DFT results

| formula | symmetry | observed | theory | isotropic shear modulus [GPa] | isotropic Young's modulus [GPa] | isotropic Poisson's ratio | elastic constant C11 [GPa] | elastic constant C12 [GPa] | elastic constant C13 [GPa] |
|---|---|---|---|---|---|---|---|---|---|
| Na<sub>3</sub>Li(SO<sub>4</sub>)<sub>2</sub>·6H<sub>2</sub>O | #161 | - | optB86b-vdW | 16.3 | 42.1 | 0.288 | 56.7 | 21.8 | 20.9 |
| B1 CsH | - | - | B3LYP | 6.76 | 16.2 | 0.199 | 19.4 | 3.8 | 3.8 |
| K2Cd(CN)4 | Fd-3m | - | MS2 | 3.16 | 8.89 | 0.409 | 21.3 | 13.7 | 13.7 |
| C15 ZrMo2 | Fd-3m | shear modulus 66.1 GPa (C15 Laves, polycrystal, corrected for porosity, sample contains 5% Mo, pulse-echo ultrasound) | revTPSS | 64.0 | 174 | 0.357 | 277 | 166 | 166 |
| wolframite InNbO<sub>4</sub> | - | - | r2SCAN meta-GGA | 68.2 | 182 | 0.333 | 268 | 150 | 153 |
| rock-salt CsF | Fm-3m | shear modulus 9.61 GPa (NaCl structure, polycrystal, 298 K, Voigt-Reuss-Hill average of single-crystal constants, from single-crystal elastic constants), Young's modulus 25.41 GPa (NaCl structure, polycrystal, 298 K, Voigt-Reuss-Hill average of single-crystal constants, from single-crystal elastic constants), Poisson's ratio 0.318 (Voigt-Reuss-Hill average of Haussühl's measured elastic constants), C11 44.06 GPa (NaCl structure, single crystal, 298 K, adiabatic, ultrasonic), C12 13.8 GPa (NaCl structure, single crystal, 298 K, adiabatic, ultrasonic) | r2SCAN meta-GGA | 10.7 | 28.2 | 0.319 | 51.1 | 13.4 | 13.4 |